First-principles data

Compound  Symmetry  Case  Method  Remark  Theoretical electronic band gap [eV]  measured
LiErS2  R-3m, No. 166  -  GW (G0W0 from r2SCAN)  4f levels left out  3.60  -
BaMnMoO6  P312, No. 149  -  HSE  -  3.40  -
Ca8BiAs5  I-4, No. 82  -  r2SCAN+rVV10  -  0.00  -
Cs2NbBr4I2  I4/mmm, No. 139  -  vdW-DF-C09  -  0.00  -
C8H20I4N2Pb  P21/c, No. 14  -  HSE  -  2.71  -
HfSiO4  I41/amd  -  HSE  -  7.31  HfSiO4 (amorphous): band gap 6.0 eV
InGa3PAs3  R3m  +2% uniaxial strain along [1-100]  r2SCANh  -  0.87  -
RbGaBP2O8(OH)  P21/c, No. 14  -  r²SCAN  -  5.72  -
TlBiSiS4  P21/c  -  r2SCAN+rVV10  -  2.31  -
PbGe2Si5  Cm  on the lattice of Sn2PbSi5  DFT-LDA  -  0.00  -
MgZn2F6  P-31m, No. 162  at 16 GPa  DD-RSH-CAM  -  12.16  -
BaRhO6I  P312, No. 149  at 10 GPa  r2SCAN+rVV10  -  2.31  -
PtCrTaO6  P42nm, No. 102  -  HSE  -  2.56  -
SrBiTaO6  P-31c, No. 163  -  HSE  -  3.09  -
lithium orthotitanate  Cmcm, No. 63  -  HSE  -  6.46  -
indium nitride  Pm-3n, No. 223  -  HSE  -  0.95  InN (P63mc): band gap 0.7 eV (approximate)
tin diselenide  R-3m, No. 166  +3% uniaxial strain along [11-20], other dimensions held  r2SCAN+rVV10  -  0.59  unstrained SnSe2 (phase not stated): band gap 1.0 eV (indirect, bulk)
indium monotelluride  Pm-3m, No. 221  at 1.5 GPa  r²SCAN  -  0.00  InTe (tetragonal TlSe-type, I4/mcm) at ambient pressure: band gap 0.4 eV (77 K, scanning tunnelling spectroscopy)
CuMg2AlSe4  Pmn21  -  HSE  -  2.83  -
LaNi2GeSb  P4/nmm, No. 129  (110)-oriented surface, 6.4 Å film  HSE  -  0.00  -
VS2H  R3m, No. 160  +2% uniaxial strain along [1-100]  GW (G0W0 from HSE06)  -  1.93  -
GdRuO4  C2/c  -  HSE  -  2.20  -
NiVGe  I4/mmm, No. 139  -  OFR2  -  0.00  -
Zr2IClBr4  Cm, No. 8  -  rMS-RPBEl  -  0.42  -
Cs2PaPuS4  P2/m, No. 10  -  r2SCAN+rVV10  -  0.00  -
KAg2Sb  Fm-3m, No. 225  -  GGA-PBEsol  -  0.00  -
Ta2ZnBr5Cl  Cm, No. 8  -  r2SCAN+D3(BJ)  -  0.00  -
Zr2Pb2C  P-3m1, No. 164  -  r²SCAN  -  0.00  -
BaMgSn2O6  C2/m, No. 12  -  HSE  -  4.58  -
Ca2BiTaO6  Cmc21, No. 36  -  HSE  -  4.34  -
Li2MnNpCl8  P2/m  -  HSE  -  2.61  -
zinc-blende magnesium selenide  F-43m, No. 216  +2.25% biaxial strain in the (111) plane, other dimensions held  HSE  -  3.35  unstrained MgSe (zincblende, F-43m): band gap 4.0 eV